Simulation summary

Ga2TeSe (Pnma), sheet, 1 layer | HISS+SOC | conduction band minimum below the vacuum level 3.61 eV
lead iron plutonium oxide Pb<sub>2</sub>FePuO<sub>8</sub> (#65) | r²SCAN | E<sub>hull</sub> 101 meV/atom | cohesive energy 4.66 eV per atom | ρ<sub>calc</sub> 8.73 g/cm^3 | formation enthalpy with spin-orbit coupling -1.640 eV per atom
Bi12PtIr15Sb5S15 (R3) | HSE | computed band gap 1.07 eV
InAl2N3 (P3m1), +0.75% biaxial strain in the (10-10) plane | HISS | computed band gap 2.77 eV
strontium zirconium tin oxide Sr<sub>2</sub>ZrSnO<sub>6</sub> (#14), (010) slab, film thickness 5.8 Å | HSE | conduction band minimum below the vacuum level 1.72 eV
Sc<sub>8</sub>InAl<sub>2</sub> intermetallic (#71) | r²SCAN | indium electric field gradient (V<sub>zz</sub>) -2.13 ×10²¹ V/m² | EFG asymmetry parameter η at the In site 0.43 | abs(C<sub>Q</sub>) for In 39.8 MHz | maximum indium nuclear quadrupole resonance (NQR) frequency 6.54 MHz | aluminum electric field gradient (V<sub>zz</sub>) 1.62 ×10²¹ V/m² | EFG asymmetry parameter η at the Al site 0.89
NiGa<sub>2</sub>Al<sub>6</sub> intermetallic (#189) | r²SCAN | 3p-projected electron count per Al site in the occupied bands 2.0 | band center ε_3p − E<sub>F</sub> of occupied Al states -4.38 eV
Sc<sub>4</sub>In<sub>3</sub> intermetallic (#148) | r²SCAN | average partial charge on scandium by Bader partitioning 1.27 e | average partial charge on indium by Bader partitioning -1.70 e
barium strontium lead selenide Ba<sub>2</sub>SrPbSe<sub>4</sub> (#10), ε<sub>biax</sub> = +0.75% in the (001) plane | r²SCAN | frequency of the lowest Γ-point optical mode (negative values denote imaginary frequencies) 28.30 1/cm | direction-averaged optical dielectric constant 5.974 | zero-frequency electronic refractive index (directional average) 2.444
magnesium cadmium sulfide MgCdS<sub>2</sub> (#33), evaluated at temperature T = 300 K | r²SCAN | cutoff frequency for 50% of the phonon heat transport in 100 nm grains 44 1/cm | cutoff frequency for 90% of the phonon heat transport in 100 nm grains 153 1/cm
Cu<sub>3</sub>Ag<sub>5</sub> intermetallic (#99) | r²SCAN | Im ε<sub>inter</sub> at ħω = 3 eV 4.2 | Im ε<sub>inter</sub> at ħω = 5 eV 4.1
B<sub>3</sub>KO<sub>6</sub>Zn (#2), electrons in the conduction band | r2SCAN + SOC | absolute Seebeck coefficient S(T = 300 K) at doping level N = 1e+18 cm⁻³ -426 μV K⁻¹ | absolute Seebeck coefficient S(T = 300 K) at doping level N = 1e+19 cm⁻³ -233 μV K⁻¹ | absolute Seebeck coefficient S(T = 300 K) at doping level N = 1e+20 cm⁻³ -80 μV K⁻¹
cobalt boride Co<sub>3</sub>B (#63) | r²SCAN | bare Drude plasma energy 5.24 eV | minimum unscreened plasma energy over polarizations 4.56 eV | lowest-energy plasmon 16.63 eV | Q<sub>LSP</sub> (−ε′/ε″) at 633 nm 0.14 | absorptance averaged over the solar spectrum in the opaque limit 38 % | T<sub>vis</sub> of a 10 nm film 23 %
LaNi<sub>3</sub>Al<sub>2</sub> intermetallic (#191) | r²SCAN | 11 component of the elastic stiffness tensor in Voigt notation 186 GPa | 12 component of the elastic stiffness tensor in Voigt notation 73.5 GPa | 13 component of the elastic stiffness tensor in Voigt notation 88.3 GPa | 33 component of the elastic stiffness tensor in Voigt notation 223 GPa | 44 component of the elastic stiffness tensor in Voigt notation 68.4 GPa
PPd<sub>4</sub>Si (#62) | r²SCAN | ρλ along the worst axis 25.5 ×10⁻¹⁶ Ω m²
RhGeTe (Pbca) | r²SCAN | E<sub>hull</sub> 0.0 meV/atom | cohesive energy 4.38 eV per atom | ρ<sub>calc</sub> 8.45 g/cm^3 | formation enthalpy with spin-orbit coupling -0.512 eV per atom
cesium telluride Cs<sub>2</sub>Te (#62) | r²SCAN | a 9.406 Å | unit-cell parameter b 5.850 Å | unit cell dimension c 11.61 Å | ρ<sub>calc</sub> 4.091 g/cm^3 | mean nearest-neighbor separation 3.810 Å | average distance from Cs to its 4 nearest neighbors 3.920 Å [lab value: a = 9.512, b = 5.838, c = 11.748 Å (on the paper's own axes), density = 4.3 g/cm³ (pycnometric)]
LaScPd<sub>6</sub> intermetallic (#123), substitutional indium impurity at the palladium site (next to 8 Pd and 4 Sc), substituted fraction x = 1/24 | SevenNet-0 (machine-learned potential) | energy of substitution 0.03 eV
BaO<sub>8</sub>P<sub>2</sub>Sr<sub>2</sub> (#166), electrons in the conduction band | r2SCAN + SOC | absolute Seebeck coefficient S(T = 900 K) at doping level N = 1e+18 cm⁻³ -742 μV K⁻¹ | absolute Seebeck coefficient S(T = 900 K) at doping level N = 1e+19 cm⁻³ -543 μV K⁻¹ | absolute Seebeck coefficient S(T = 900 K) at doping level N = 1e+20 cm⁻³ -345 μV K⁻¹ | absolute Seebeck coefficient S(T = 900 K) at doping level N = 1e+21 cm⁻³ -154 μV K⁻¹
Nb3WTe7Se (R3m) | r2SCAN+rVV10 | D(E<sub>F</sub>) with spin-orbit interaction 0.32 per eV per atom
C<sub>2</sub>Hf<sub>3</sub>S<sub>2</sub>Sc (#156) | r²SCAN | ΔE<sub>f</sub> -1.51 eV per atom
(11-20)-oriented Ru surface (#166), film thickness 6.7 Å | WC | computed band gap 0.00 eV [lab value: bulk Ru (hexagonal, P63/mmc): band gap = 0 eV (a metal, no gap)]
CuGaSSe (#24), gallium vacancy defect | r2SCAN with HSE06 band edges (remark: further charges may be stable) | (-3/-2) defect level above the top of the valence band 0.87 eV | (-3/-2) defect level below the bottom of the conduction band 0.88 eV
chromium tin fluoride CrSnF<sub>4</sub> (#109) | r2SCAN+U | 3d-projected electron count per Cr site in the occupied bands 4.3 | centroid of the occupied Cr 3d PDOS (E<sub>VBM</sub> = 0) -1.63 eV | 5s-projected electron count per Sn site in the occupied bands 1.8 | centroid of the occupied Sn 5s PDOS (E<sub>VBM</sub> = 0) -5.05 eV | 5p-projected electron count per Sn site in the occupied bands 0.7 | centroid of the occupied Sn 5p PDOS (E<sub>VBM</sub> = 0) -6.38 eV
Mg3Ga2Se6 (R3), at 300 K | r2SCAN+rVV10 | lattice thermal conductivity 4.2 W/(m·K) | phonon thermal conductivity of the isotopically pure crystal 4.3 W/(m·K) | κ<sub>ph</sub> with boundary scattering for 100 nm grains 2.3 W/(m·K) | lattice thermal diffusivity α<sub>L</sub> 2.9 mm²/s | volumetric heat capacity at constant volume 1.47 MJ/(m³ K) | heat-capacity-weighted anharmonic phonon linewidth as a percentage of frequency 1.3
BaP8 (P-1), Si on P's site, site 2i at 0.1 0.73 0.96 | r2SCAN with HSE06 band edges | emission linewidth at 300 K for electron capture by the 0 charge state 0.27 eV
BaHfSn2O7 (C2) | r²SCAN (remark: doubtful) | directionally averaged hole effective mass (harmonic mean) 3.966 m_0
Ba2Ag2SeS2 (C2/m) | r2SCAN+rVV10 | ∂E<sub>g</sub>/∂p 6.5 meV/GPa | computed V(dE_g/dV) -0.31 eV | computed direct band gap deformation potential ∂E<sub>g</sub>,dir/∂ln V -1.31 eV | inverse volume compressibility 46.9 GPa
O<sub>11</sub>Tb<sub>2</sub>Te<sub>4</sub> (#15), evaluated at temperature T = 300 K | r²SCAN | median mean free path Λ of thermal energy carriers 31 nm | median v<sub>g</sub> of heat-carrying phonons 2.3 km/s | median phonon scattering time for heat-carrying modes 13 ps
strontium indium silicide Sr<sub>2</sub>In<sub>6</sub>Si (#164) | MACE-MPA-0 (machine-learned potential) | ΔE<sub>f</sub> -0.24 eV per atom
N<sub>10</sub>Si<sub>7</sub>Sr (#7), substitutional terbium impurity at the strontium site, in the growth limit that most favours this defect | r2SCAN with HSE06 band edges | E<sub>f</sub>(q = +1, E<sub>F</sub> = E<sub>VBM</sub>) -1.28 eV | E<sub>f</sub>(q = 0, E<sub>F</sub> = E<sub>VBM</sub>) 2.73 eV | E<sub>f</sub>(q = -1, E<sub>F</sub> = E<sub>VBM</sub>) 7.20 eV | E<sub>f</sub>(q = -2, E<sub>F</sub> = E<sub>VBM</sub>) 11.75 eV | E<sub>f</sub>(q = -3, E<sub>F</sub> = E<sub>VBM</sub>) 16.31 eV
cubic AgCl(110) on top of ilmenite-type CaSnO<sub>3</sub>(10-14), coincidence cell 3 | r2SCAN+rVV10 with HSE06 band edges | ΔE<sub>v</sub> (AgCl relative to CaSnO<sub>3</sub>) 1.06 eV | ΔE<sub>c</sub> (AgCl relative to CaSnO<sub>3</sub>) -1.39 eV